TbNiGe [Pnma], (101) surface / r2SCAN (remark: on (101), nearest to Ni and Tb) / energy of CH4's fragments side by side in r2SCAN 0.18 eV
6H hexagonal perovskite Ba3SrTa2O9 / r²SCAN shifted to the HSE06 gap / refractive index at long wavelengths 1.92 / electronic permittivity 3.68 / refractive index at 589 nm 1.95 / birefringence at long wavelengths 0.063 / birefringence at 589 nm 0.068 / Abbe number 41
Nb8CuNi3Ga12 [No. 166] / BEEF-vdW / formation energy -0.36 eV/atom
Tb(HCO2)3 [No. 160] / r2SCAN / electron Frohlich coupling 3.84 / electron polaron binding 205 meV / electron polaron mass 3.1 m_e / hole Frohlich coupling 7.04 / mean longitudinal polar phonon 51 meV
CuC10N2H6I4Br2 [No. 2] / r²SCAN+rVV10 / sizes of spin moments (with spin-orbit coupling, Cu) 0.53 μB / net spin moment (with spin-orbit coupling) 0.99 μB per formula unit
Ga4NbO8 [No. 12] / r2SCAN / density 5.56 g/cm³ / energy above competing phases 32 meV/atom / cohesive energy 5.34 eV/atom
VSn2 [No. 70] / r2SCAN / highest phonon frequency 270 cm-1 / mean phonon frequency 139 cm-1 / Debye temperature of the mean phonon frequency 267 K / widest phonon gap 12 cm-1 / zero point energy 25.9 meV/atom / isochoric specific heat at 298 K 0.248 J/(g K)
LiPbMoF6 [No. 163] / r²SCAN+U / net magnetic moment 0.33 μB/atom
Ca3Mg3In2 [P-62m] / HSE06 (remark: doubtful) / density of states within about 0.2 eV of the Fermi level 0.562 states/eV per atom
L12 Au3Cu, -4.5% [111] uniaxial strain / EAM (force field) / volume 15.2 Å³/atom; vs observed: unstrained Au3Cu (Pm-3m): volume = 17.07 Å³/atom (diffraction)
AgCuCdSiS4 [No. 82], vanadium substituting for Cu / r²SCAN with HSE06 band edges / transition level above valence band (+2/+1) 0.65 eV / transition level below conduction band (+2/+1) 1.46 eV / transition level above valence band (+1/0) 2.09 eV / transition level below conduction band (+1/0) 0.03 eV
TiW3 [Immm] / PBEsol / density of states within about 0.2 eV of the Fermi level 0.727 states/eV per atom / mean Fermi velocity 4.577 10⁵ m/s
BaTi4O9 [Pmmn], Mn on Ti's site, site 4e at 0.25 0.63 0.25 / r²SCAN with HSE06 band edges (remark: further charges may be stable) / zero phonon line (hole capture at charge -1) 2.94 eV / relaxation energy (hole capture at charge -1) 1.03 eV / mean phonon energy (hole capture at charge -1) 78 meV / lower bound on the Huang Rhys factor (hole capture at charge -1) 13.1 / classical barrier to nonradiative capture (hole capture at charge -1) 0.88 eV / emission peak if radiative (hole capture at charge -1) 1.91 eV
TlSeS [P21/c] / PET-OMat-S (machine-learned potential) / formation energy -0.02 eV/atom
Ba3Sb2S4Te2 [No. 166] / BEEF-vdW / theoretical band gap 0.64 eV
BiIn3S4 [No. 9] / r²SCAN+rVV10 / mean electron effective mass 0.25 m_e
Li4GeO4 [No. 63], Cl_O, 8f site at (0, 0.2, 0.51), most favorable growth conditions for the defect / r²SCAN with HSE06 band edges / formation energy with Fermi level at valence band top (charge -1) 7.67 eV
Al7P2As3Sb2 [No. 160], ε_biax = +1.5% in the (10-10) plane / r2SCAN / lowest optical phonon at the zone centre (negative if imaginary) 38.20 cm⁻¹
Ag0.25Cu0.75GaS2 [No. 122], random-alloy phase / r2SCAN / mean nearest neighbour distances (Cu–S) 2.31 Å / mean nearest neighbour distances (Ag–S) 2.50 Å
PbAs2Te4 [C2/m] / r²SCAN+rVV10 / bulk modulus 28 GPa
BaMgAl2Sn [No. 44] / r2SCAN / electrons per atom (filled shells, Ba 5p) 6.0 / band centre from the Fermi level (filled shells, Ba 5p) -14.02 eV / electrons per atom (filled shells, Al 3p) 2.6 / band centre from the Fermi level (filled shells, Al 3p) -2.81 eV / electrons per atom (filled shells, Sn 5s) 1.5 / band centre from the Fermi level (filled shells, Sn 5s) -7.86 eV
C22H14N2O2S [No. 15], ε_biax = +1.6% in the (100) plane / r²SCAN+D4 (remark: doubtful) / hole mass (harmonic mean over directions) 6.770 m_e
CsVP2S7 [No. 5] / r2SCAN / electrons per atom (filled shells, Cs 5p) 6.0 / band centre from the valence band top (filled shells, Cs 5p) -8.04 eV / electrons per atom (filled shells, V 3d) 3.6 / band centre from the valence band top (filled shells, V 3d) -1.70 eV / electrons per atom (filled shells, P 3p) 2.8 / electrons per atom (filled shells, S 3p) 4.6
Al2PSb [No. 160] / r2SCAN (remark: without LO-TO splitting) / highest zone-center phonon frequency 435 cm-1
pyrite-type GeN2, ε_biax = +0.5% in the (001) plane / r2SCAN / density 6.479 g/cm³ / mean distance to the nearest neighbour 1.638 Å / shortest distance from Ge to its first shell of neighbours 2.005 Å / longest distance from Ge to its first shell of neighbours 2.019 Å / strain normal to the (001) plane -0.236 %
CaFe2As2 [I4/mmm], (103) surface, ending in Fe over As / r2SCAN / work function 3.99 eV; vs observed: CaFe2As2 (122-type iron arsenide, I4/mmm): work function = 2.7 eV ((001) face, photoemission spectroscopy)
YScNpO6 [No. 163] / r2SCAN / mean electron effective mass 22.00 m_e
Gd11Y5O24 [C2], 155Gd Mössbauer spectrum / r2SCAN / mean isomer shift against a source in SmPd3 0.49 mm/s
BaGe4O9 [No. 150], C_O, 6g (0.25, 0.51, 0.33) / r²SCAN with HSE06 band edges (remark: further charges may be stable; The perfect crystal gains by a distortion that a defect or a carrier set off in another calculation, so it is probably unstable at 0 K, and these numbers are for the undistorted form) / unpaired electrons (charge +4) 0.00 / unpaired electrons (charge +2) 0.00 / unpaired electrons (charge 0) 0.00 / unpaired electrons (charge -1) 1 / unpaired electrons (charge -2) 0.00
HfZr3S8 [No. 166], holes / HSE06+SOC / highest power factor over relaxation time (300 K) 15 ×10¹⁰ W/(m K² s) / highest power factor over relaxation time (600 K) 36 ×10¹⁰ W/(m K² s) / highest power factor over relaxation time (900 K) 63 ×10¹⁰ W/(m K² s)
In8Al23BiP32 [No. 111], carriers: holes / HSE06 with spin-orbit coupling where it matters, averaged at 300 K, over all directions / mean hole mass in HSE06 1.32 mₑ
La2CrN4 (101) [No. 62], outermost layer 2 N, subsurface La, from the bulk band edges / r2SCAN / surface electron affinity 2.30 eV